When Y3Al5O12 (garnet, Ia-3d, Z = 8, powder XRD) is measured, the cell volume is 1719 Å³.

Researchers measured Ga4Ni3 (Ga4Ni3 type, Ia-3d, 112 atoms per cell) and found that its cell volume is 1486 Å³.

When AgInO2 (R-3m, hexagonal axes, 12 atoms per cell, powder X-ray diffraction) is measured, the cell volume is 175.5 Å³.

Researchers measured BaNa2MgP2O8 (P-3, Z = 1, diffraction) and found that its cell volume is 170.4 Å³.

When C7H9N3O2 (P-1, 42 atoms per cell, 100 K, diffraction) is measured, the cell volume is 397 Å³.

When SrLiB3S6 (Cc, 44 atoms per cell, diffraction) is measured, the cell volume is 912.8 Å³.

When K5Ti3F14 (chiolite type, P4/mnc, 44 atoms per cell) is measured, the cell volume is 702.3 Å³.

Researchers measured Na2Ti2As2O (anti-K2NiF4 type, I4/mmm, Z = 2, 280 K, powder neutron diffraction) and found that its cell volume is 254.8 Å³.

Researchers measured K5NaS4Cl2O12 (P4/mnc, 48 atoms per cell, diffraction) and found that its cell volume is 845.2 Å³.

When PbSb2Te4 (trigonal, R-3m, hexagonal axes, Z = 3) is measured, the cell volume is 683.9 Å³.

When Ca5Au4 (P21/c, 18 atoms per cell, diffraction) is measured, the cell volume is 469.9 Å³.

Researchers measured SiO2 (Cm, 72 atoms per cell, 298 K, diffraction) and found that its cell volume is 1327 Å³.

When GeIr (Pnma, 8 atoms per cell, diffraction) is measured, the cell volume is 123 Å³.

When Co2Lu (C15 Cu2Mg type, Fd-3m, Z = 8) is measured, the cell volume is 361.4 Å³.

When TmB2Ru3 (P6/mmm, Z = 1, diffraction) is measured, the cell volume is 77.79 Å³.

When BaGa2Ge2O8 (P21/c, Z = 4, diffraction) is measured, the cell volume is 811.9 Å³.

When C2H2BN10 (P-1, 30 atoms per cell, 193 K, diffraction) is measured, the cell volume is 362.7 Å³.

Researchers measured Li3N (P6/mmm, Z = 1, time-of-flight powder neutron diffraction) and found that its cell volume is 44.88 Å³.

When ZrC (Fm-3m, Z = 4, before irradiation) is measured, the cell volume is 103.3 Å³.

Researchers measured PuPt4 (Cmmm, 10 atoms per cell, diffraction) and found that its cell volume is 210.1 Å³.

Researchers measured K2P2H4O7 (P21/c, 60 atoms per cell, 100 K, diffraction) and found that its cell volume is 783.1 Å³.

Researchers measured C5H2Cl2NO (C2/c, Z = 8, 173 K, diffraction) and found that its cell volume is 1194 Å³.

When GaN (wurtzite, P63mc, Z = 2, single crystal, 5e+19 carriers per cm³, 298 K, high-pressure grown platelets) is measured, the cell volume is 45.68 Å³.

Researchers measured KIO4 (tetragonal, I41/a, Z = 4) and found that its cell volume is 416.1 Å³.